[DFT-r2SCAN] Sc6PtAs2S3 (#12): elastic tensor component C44 = 80.6 GPa, elastic tensor component C55 = 41.8 GPa, elastic tensor component C66 = 43.8 GPa, elastic tensor component C15 = 15.3 GPa, elastic tensor component C25 = -9.6 GPa, elastic tensor component C35 = -7.0 GPa
[r²SCAN+U] Ni3(PO4)2 (trinickel bis(orthophosphate)) (#2): Néel temperature = 21 K, magnetic transition temperature from mean-field theory (MFT) = 31 K, Curie–Weiss temperature = -23 K, width of the magnon spectrum = 10 meV, maximum spin-wave velocity = 3.1 km/s, velocity of the slowest spin waves = 1.4 km/s; vs expt.: Ni3(PO4)2 (P21/c): Néel temperature = 17.1 K (roughly)